First-principles data

crystal; symmetry; case; theory; mean atomic volume [A^3/atom]; lab value
Zr2As2O; C2/m, No. 12; -; AM05; 19.2; -
Pd5Zn2In; I4/mmm, No. 139; -; r2SCAN; 14.9; -
K2HgSnSe4; I-42m; -; LDA; 26.2; volume = 28.27 Å³/atom (diffraction)
CaRuN3; Cmcm; -; r2SCAN; 13.7; -
Zn2Hg2SSe3; R3m, No. 160; -; Stillinger-Weber (force field); 24.6; -
CaBi2Se4; Cmcm, No. 63; -; r2SCAN+rVV10; 28.1; -
Co2Si-type dinickel germanide; -; -; r2SCAN; 11.6; -
CsMgTlF4; I4mm, No. 107; -; r2SCAN+D3(BJ); 17.4; -
RhAg3Cu4; P2/m; +1.6% biaxial strain in the (001) plane; PET-OMAD-S (machine-learned potential); 14.0; -
Y6GeS5; C2/m, No. 12; -; r2SCAN; 21.9; -
La2CdCoO6; R-3, No. 148; -; r2SCAN+U; 12.7; -
nickel disilicide; Fm-3m, No. 225; -; vdW-DF2; 14.7; volume = 13.17 Å³/atom (diffraction)
In3Al3Sb2As4; P3m1, No. 156; ε_biax = -1% in the (11-20) plane; HSE06; 27.4; -
Sn; R-3m; -; BEEF-vdW; 28.8; Sn (I41/amd): volume = 27.06 Å³/atom (298 K, diffraction)
Ca8SnO10; Pmma, No. 51; nonmagnetic calculation; r2SCAN; 14.2; -
Ca2Ag5Zn12; R-3m; -; r2SCAN; 17.0; -